Q: What does DFT (r2SCAN) give for orthorhombic Al5Ru6Cr (space group Cmmm, no. 65)?
A: The volume is 13.1 Å³ per atom.

Task: estimate the hybrid DFT (HSE06) result for monoclinic Al5Ru2Ti (space group Cm, no. 8).
Answer: volume 14.9 Å³ per atom

Task: estimate the PET-OMAD-S (machine-learned potential) result for tetragonal Ru3Cu3NbTa (space group P4mm, no. 99).
Answer: volume 13.7 Å³ per atom

Q: What does hybrid DFT (HSE06) give for trigonal Zn4Mg4S7Se (space group P3m1, no. 156) (biaxial ε∥ = -1.5%, (10-10) plane)?
A: The volume is 21.4 Å³ per atom.

Task: estimate the r²SCAN+rVV10 result for orthorhombic MnBa2S3 (space group Pnma, no. 62).
Answer: volume 26.9 Å³ per atom
As measured, it has a volume of 27.35 Å³/atom (25 K, diffraction).

Q: What does DFT (r2SCAN) give for monoclinic Na2Si3O7 (sodium trisilicate) (space group P2_1/c, no. 14)?
A: The volume is 13.4 Å³ per atom.

Task: estimate the DFT (r2SCAN) result for orthorhombic Zn11Pr3 (space group Immm, no. 71).
Answer: volume 18.7 Å³ per atom

Q: What does DFT (r2SCAN) give for tetragonal PtPd3 (space group I4/mmm, no. 139)?
A: The volume is 15.0 Å³ per atom.

Task: estimate the DFT (r2SCAN) result for trigonal BiCsTeO6 (space group P312, no. 149).
Answer: volume 19.3 Å³ per atom

Task: estimate the DFT (r2SCAN) result for rhombohedral CuV3Ti2 (space group R-3m, no. 166).
Answer: volume 14.3 Å³ per atom

Q: What does DFT (r2SCAN) give for rhombohedral GaZn2SbO6 (space group R3, no. 146)?
A: The volume is 10.4 Å³ per atom.

Q: What does DFT (r2SCAN) give for monoclinic VPO5 (vanadyl phosphate) (space group P2_1/m, no. 11) (non-spin-polarized)?
A: The volume is 13.2 Å³ per atom.
Measurements on VPO5 (Pnma) find a volume of 11.87 Å³/atom (diffraction).

Q: What does MACE-MPA-0 (machine-learned potential) give for tetragonal Al2S3 (aluminum sulfide) (space group I4_1md, no. 109)?
A: The volume is 24.4 Å³ per atom.

Q: What does DFT (r2SCAN) give for tetragonal Zn7Mg13Sb4O28F4 (space group I-42m, no. 121)?
A: The volume is 11.2 Å³ per atom.

Task: estimate the hybrid DFT (HSE06) result for CdHgSTe (space group R3m) (-2.4% biaxial strain in the (10-10) plane).
Answer: volume 29.6 Å³ per atom

Q: What does r²SCAN+rVV10 give for cubic C12O12Ru4S4 (space group I-43m, no. 217) (external pressure of 4.5 GPa)?
A: The volume is 13.4 Å³ per atom.

Task: estimate the DFT (r2SCAN) result for SrAgTeF (space group P4/nmm).
Answer: volume 22.8 Å³ per atom

Task: estimate the SevenNet-l3i5 (machine-learned potential) result for trigonal Sn2In3Au4Sb (space group P3m1, no. 156).
Answer: volume 24.9 Å³ per atom

Task: estimate the SevenNet-0 (machine-learned potential) result for rhombohedral CoV3Hf2 (space group R-3m, no. 166).
Answer: volume 15.8 Å³ per atom

Task: estimate the hybrid DFT (HSE06) result for TiAsTe (space group C2/m).
Answer: volume 19.7 Å³ per atom
In the lab, TiAsTe (Immm) shows a volume of 20.00 Å³/atom (153 K, diffraction).

Task: estimate the DFT (PBEsol) result for monoclinic SnIrTe4 (space group C2/m, no. 12).
Answer: volume 27.1 Å³ per atom

Q: What does MACE-MPA-0 (machine-learned potential) give for cubic NiRhNb6 (space group Pm-3, no. 200)?
A: The volume is 16.8 Å³ per atom.

Task: estimate the DFT (r2SCAN) result for hexagonal Ir3Rh3Ni (space group P6_3/m, no. 176).
Answer: volume 13.6 Å³ per atom

Task: estimate the DFT (PBEsol) result for rhombohedral AuLuSSe (space group R-3m, no. 166).
Answer: volume 21.6 Å³ per atom

Task: estimate the DFT (r2SCAN) result for In6GaAlAs8 (space group R3m).
Answer: volume 27.0 Å³ per atom

Task: estimate the DFT (LDA) result for hexagonal Ti2S (space group P6_3/mmc, no. 194).
Answer: volume 15.1 Å³ per atom
As measured, Ti2S (Pnnm) has a volume of 14.72 Å³/atom (diffraction).

Task: estimate the SOGGA result for rhombohedral W2NbTaC3 (space group R3m, no. 160).
Answer: volume 11.6 Å³ per atom

Q: What does vdW-DF3-opt1 give for cubic MoHgBa2O6 (space group Fm-3m, no. 225)?
A: The volume is 15.0 Å³ per atom.

Q: What does DFT (r2SCAN) give for monoclinic BiIn2Ni2Co2Sb (space group Pm, no. 6) (2/2 superlattice)?
A: The volume is 17.4 Å³ per atom.

Task: estimate the HISS result for tetragonal Pt4Ru2Sc3Zr3 (space group I4/mmm, no. 139).
Answer: volume 17.7 Å³ per atom

Task: estimate the DFT (r2SCAN) result for AgNi8In3 (space group R3m) (at 7.5 GPa).
Answer: volume 12.8 Å³ per atom

Task: estimate the DFT (PBEsol) result for tetragonal V5Ba2As5 (space group I4/m, no. 87).
Answer: volume 21.0 Å³ per atom